TeF$_{4}$ [P2$_{1}$2$_{1}$2$_{1}$, no. 19] was studied in r²SCAN+rVV10, where its volume equals 14 Å³/atom. In experiments on it, the volume is 16.07 Å³/atom (diffraction).
Within DD-PBE0, monoclinic NbAlO$_{4}$ is found to have a theoretical band gap of 6.1 eV.
Au4Be3 [Im-3m] was studied in r²SCAN, where its volume equals 14 Å³/atom.
Sn$_{8}$Co$_{7}$ [P2/m, no. 10] was studied in r²SCAN, where its states at Fermi level with spin-orbit coupling equals 0.37 per eV per atom.
Al$_{5}$Pd$_{2}$Hf [I4/mmm, no. 139] was studied in r²SCAN, where its electrons per atom (filled shells, Hf 5d) equals 3.6, its band centre from the Fermi level (filled shells, Hf 5d) equals -2.56 eV, its electrons per atom (filled shells, Pd 4d) equals 9.3, its band centre from the Fermi level (filled shells, Pd 4d) equals -4.33 eV, its electrons per atom (filled shells, Al 3p) equals 2.1 and its band centre from the Fermi level (filled shells, Al 3p) equals -4.11 eV.
the ZrSr$_{2}$O$_{4}$(101) surface [Pbam, no. 55] (outermost layer O, subsurface O and Sr) was studied in r²SCAN, where its surface energy equals 0.9 J/m2.
Within r²SCAN, Ga$_{3}$NiSc$_{8}$ [P6$_{3}$mc, no. 186] is found to have a states at the Fermi level per eV per atom of its element (Sc 3d) of 0.55, a states at the Fermi level per eV per atom of its element (Ni 3d) of 0.22, a states at the Fermi level per eV per atom of its element (Ga 4s) of 0.004 and a states at the Fermi level per eV per atom of its element (Ga 4p) of 0.14.
Ba2YGaO5 [P21/c] was studied in r²SCAN, where its theoretical band gap equals 4.3 eV.